DFT results

Q: What does LDA give for Zr4AuGaN2 (P-6m2)?
A: The DOS within ~0.2 eV of EF is 0.512 states/eV per atom.

Q: What does HSE06 give for FeCo3Ge (Cmcm)?
A: The DOS within ~0.2 eV of EF is 0.172 states/eV per atom, the spin polarization near EF is 32.69 % and the largest single-site spin moment (m_max) is 3.257 Bohr magnetons.

Task: estimate the HSE06 result for a (11-20) slab of CaPtAs (P-6m2) (8.4 Å thin film).
Answer: DOS within ~0.2 eV of EF 0.328 states/eV per atom

Task: estimate the LDA result for gamma-iron disilicide.
Answer: DOS within ~0.2 eV of EF 0.840 states/eV per atom and average electron speed at the Fermi level 4.207 10⁵ m/s

Q: What does AM05 give for RePd6Au2 (C2/m) (under biaxial strain of -0.5% in the (010) plane)?
A: The DOS within ~0.2 eV of EF is 1.116 states/eV per atom.

In experiments on Rh (Fm-3m), the product of resistivity and mean free path is 4.5 10⁻¹⁶ Ω m² (film, by Fuchs' model, Fuchs-Sondheimer fit of resistivity against thickness). In experiments on Rh (Fm-3m) at ambient pressure, the plasma energy is 4.16 eV (from infrared Drude fit, optical) and the plasma energy is 5.19 eV (from infrared Drude fit, optical).
Task: estimate the r2SCAN result for hcp rhodium metal (at p = 4 GPa).
Answer: DOS within ~0.2 eV of EF 1.600 states/eV per atom, orientationally averaged unscreened plasma frequency 8.572 eV, bare in-plane plasma frequency ωp,ab 8.038 eV, intraband plasma frequency ωp (E ∥ c) 9.552 eV, direction-averaged ρλ 3.657 10⁻¹⁶ Ω m² and resistivity–mean free path product in the basal plane 4.490 10⁻¹⁶ Ω m²

Q: What does LDA give for Sc3Te (Cmcm)?
A: The DOS within ~0.2 eV of EF is 1.136 states/eV per atom.

Q: What does WC give for Cu5SnSb (P4/mmm)?
A: The DOS within ~0.2 eV of EF is 0.292 states/eV per atom.

Task: estimate the r2SCAN result for a (110) slab of NbMo2 (I4/mmm) (6.7 Å thin film).
Answer: DOS within ~0.2 eV of EF 0.963 states/eV per atom

Task: estimate the PBEsol result for Sc3In5 (Cmmm).
Answer: DOS within ~0.2 eV of EF 0.576 states/eV per atom, G_Hill 39.27 GPa, isotropic Young's modulus in the Voigt–Reuss–Hill (VRH) scheme 99.48 GPa, VRH Poisson's ratio 0.267, longitudinal sound speed in the polycrystalline material 4.281 km/s and transverse elastic wave velocity in the polycrystal 2.415 km/s

Q: What does HSE06 give for Pt7Cu (Fm-3m) (under biaxial strain of +2% in the (001) plane)?
A: The DOS within ~0.2 eV of EF is 0.662 states/eV per atom.

Task: estimate the r2SCAN result for Al5As2Sb3 (R-3m) (under biaxial strain of -3% in the (11-20) plane).
Answer: DOS within ~0.2 eV of EF 0.379 states/eV per atom and average in-plane stress (σxx + σyy)/2 (tensile > 0) -4.073 GPa

Task: estimate the r2SCAN result for InBP2 (P3m1) (under biaxial strain of +0.75% in the (0001) plane).
Answer: DOS within ~0.2 eV of EF 0.083 states/eV per atom, elastic strain energy 0.919 meV/atom and average in-plane stress (σxx + σyy)/2 (tensile > 0) 1.279 GPa

Task: estimate the r²SCAN+SOC result for Mn5GaAl4 (P4/mmm).
Answer: DOS within ~0.2 eV of EF 0.525 states/eV per atom, largest single-site spin moment (m_max) 3.346 Bohr magnetons and max. abs. orbital moment on a single atom 0.013 Bohr magnetons

Task: estimate the SOGGA11 result for Al4N3As (Cm).
Answer: DOS within ~0.2 eV of EF 0.048 states/eV per atom

Q: What does PBEsol give for AgLaCoAl2 (P4/mmm)?
A: The DOS within ~0.2 eV of EF is 0.588 states/eV per atom, the G_Hill is 36.64 GPa, the isotropic Young's modulus in the Voigt–Reuss–Hill (VRH) scheme is 96.80 GPa, the elastic constant C11 is 225.6 GPa, the elastic constant C12 is 26.86 GPa and the elastic constant C13 is 24.09 GPa.